Calculated properties

Task: estimate the rev-vdW-DF2 result for Mo3N2 (space group R-3m).
Answer: atomic volume 11 Å³ per atom

Task: estimate the EAM (force field) result for Ni₅Pt₅Co₂ (space group C2/m).
Answer: atomic volume 12 Å³ per atom

Q: What does DFT-r2SCAN give for Am₂ZnBaO₅ (space group I4/mcm)?
A: The atomic volume is 15 Å³ per atom.

Task: estimate the DFT-r2SCAN result for Cu₄RhLa (space group Cmmm).
Answer: atomic volume 16 Å³ per atom

Task: estimate the r2SCAN+rVV10 result for TlRbCs₂O₃ (space group C2/m).
Answer: atomic volume 24 Å³ per atom

Q: What does rev-vdW-DF2 give for Ga₄Se₃S (space group P6₃mc)?
A: The atomic volume is 24 Å³ per atom.

Q: What does r2SCANh give for Ca2BiO2(AsO4) (space group Cmc21)?
A: The atomic volume is 15 Å³ per atom.
In experiments on it, the volume is 14.75 Å³/atom (diffraction).

Q: What does r2SCAN+rVV10 give for YZnPS (space group R-3m)?
A: The atomic volume is 22 Å³ per atom.

Task: estimate the DFT-PBEsol result for Al₂In₂NP₃ (space group Amm2).
Answer: atomic volume 20 Å³ per atom

Q: What does r2SCAN+U give for NiScRhO5 (space group Cc)?
A: The atomic volume is 11 Å³ per atom.

Task: estimate the r2SCAN+rVV10 result for Bi₂Te₇Cl₈ (space group P-1).
Answer: atomic volume 30 Å³ per atom
When Bi2Te7Cl8 (P-1) is measured, the volume is 30.56 Å³/atom (diffraction).

Q: What does DFT-r2SCAN give for MnCoPt3 (space group Cmcm)?
A: The atomic volume is 14 Å³ per atom.

Task: estimate the r2SCAN+U result for MnCuTeO₆ (space group Pc).
Answer: atomic volume 10 Å³ per atom

Task: estimate the r2SCAN+U result for TaTiO₃ (space group Pmn2₁).
Answer: atomic volume 11 Å³ per atom

Task: estimate the DFT-r2SCAN result for Cr₃W₂V (space group P4/mmm).
Answer: atomic volume 13 Å³ per atom

Task: estimate the r2SCAN+rVV10 result for In₅AsP₄ (space group R3m).
Answer: atomic volume 26 Å³ per atom